Calculated properties

formula  symmetry  functional  result  experiment
CrTeS  F-43m  DFT (r2SCAN)  maximum integrated spin magnetization within an atomic sphere 2.46 μB; stabilization energy of the best altermagnetic state over the best competing magnetic state -42 meV per magnetic atom  -
eta-Mn3N2  -  DFT (r2SCAN)  maximum integrated spin magnetization within an atomic sphere 3.39 μB  ordered moment = 3.4 μB (for Mn, 11 K, neutron powder diffraction)
ZrEuS3  Pnma  DFT (r2SCAN)  maximum integrated spin magnetization within an atomic sphere 6.75 μB; stabilization energy of the best altermagnetic state over the best competing magnetic state -2.5 meV per magnetic atom  -
Nb2CoBaO8  P-1  r2SCAN+U  maximum integrated spin magnetization within an atomic sphere 0.91 μB  -
Fe2PSe3  Pm  DFT (r2SCAN)  maximum integrated spin magnetization within an atomic sphere 1.08 μB  -
Ir5NiFe4  C2/m  DFT (r2SCAN)  maximum integrated spin magnetization within an atomic sphere 3.15 μB  -
FrHgCmSe3  Cmcm  r2SCAN+rVV10  maximum integrated spin magnetization within an atomic sphere 6.75 μB; stabilization energy of the best altermagnetic state over the best competing magnetic state -4.7 meV per magnetic atom  -
MnLaS3  Pnma  DFT (r2SCAN)  maximum integrated spin magnetization within an atomic sphere 3.63 μB; stabilization energy of the best altermagnetic state over the best competing magnetic state -45 meV per magnetic atom  -
Al5MnSc  P4/mmm  DFT (r2SCAN)  maximum integrated spin magnetization within an atomic sphere 2.53 μB  -
V3AsSe3  P63/m  DFT (r2SCAN)  maximum integrated spin magnetization within an atomic sphere 1.64 μB  -
Cr2Y2Ge2C  C2/m  DFT (r2SCAN)  maximum integrated spin magnetization within an atomic sphere 2.09 μB  -
Fe4CeB4  P42/n  DFT (r2SCAN)  maximum integrated spin magnetization within an atomic sphere 1.50 μB  -
AlB2-type MnB2  P6/mmm  DFT (r2SCAN)  maximum integrated spin magnetization within an atomic sphere 2.90 μB  ordered moment = 2.6 μB (for Mn, 77 K)
Pa2AmO6  P-3m1  DFT (r2SCAN)  maximum integrated spin magnetization within an atomic sphere 5.66 μB  -
Ca2CoPt4Ge3  P-4m2  DFT (r2SCAN)  maximum integrated spin magnetization within an atomic sphere 2.07 μB  -
Cu3Te2O6Br2  C2/m  r2SCAN+U+rVV10  maximum integrated spin magnetization within an atomic sphere 0.68 μB  -
ordered Sc3In1.5Al0.5  P21/m  DFT (r2SCAN)  maximum integrated spin magnetization within an atomic sphere 0.50 μB  -
Tl4CeU3S12  Im-3m  r2SCAN+rVV10  maximum integrated spin magnetization within an atomic sphere 1.15 μB; stabilization energy of the best altermagnetic state over the best competing magnetic state -1.4 meV per magnetic atom  -
MnCaN2  Pnma  DFT (r2SCAN)  maximum integrated spin magnetization within an atomic sphere 1.62 μB; stabilization energy of the best altermagnetic state over the best competing magnetic state -159 meV per magnetic atom  -
AgBaF6  P-1  DFT (r2SCAN)  maximum integrated spin magnetization within an atomic sphere 0.38 μB  -
WCo5Al4  P4/mmm  DFT (r2SCAN)  maximum integrated spin magnetization within an atomic sphere 1.27 μB  -
VTi2Te4  Cm  DFT (r2SCAN)  maximum integrated spin magnetization within an atomic sphere 2.33 μB  -
Sc2CoPt9  P4/mmm  DFT (r2SCAN)  maximum integrated spin magnetization within an atomic sphere 2.40 μB  -
Hf3NpBa4O12  Im-3m  r2SCAN+U  maximum integrated spin magnetization within an atomic sphere 2.55 μB  -
TaMnZn2O6  P1  r2SCAN+U  maximum integrated spin magnetization within an atomic sphere 3.33 μB  -
CrB  Cmcm  DFT (r2SCAN)  maximum integrated spin magnetization within an atomic sphere 0.59 μB  -
SrRh(PO4)2  C2/m  DFT (r2SCAN)  maximum integrated spin magnetization within an atomic sphere 0.42 μB  -
CuNiCoTi  F-43m  DFT (r2SCAN)  maximum integrated spin magnetization within an atomic sphere 1.30 μB  -
ZrMnB4  Pbam  DFT (r2SCAN)  maximum integrated spin magnetization within an atomic sphere 1.83 μB; stabilization energy of the best altermagnetic state over the best competing magnetic state -18 meV per magnetic atom  -
UGd2Se5  Pnma  DFT (r2SCAN)  maximum integrated spin magnetization within an atomic sphere 7.01 μB; average spin splitting in the highest 1 eV of occupied states 0.011 eV; mean spin splitting ⟨ΔE_s⟩ of the empty bands (lowest 1 eV) 0.002 eV; stabilization energy of the best altermagnetic state over the best competing magnetic state 0.1 meV per magnetic atom  -
MnMgBaTe3  Cmcm  r2SCAN+rVV10  maximum integrated spin magnetization within an atomic sphere 4.25 μB  -
RbLiUSe3  Cmcm  r2SCAN+rVV10  maximum integrated spin magnetization within an atomic sphere 1.99 μB  -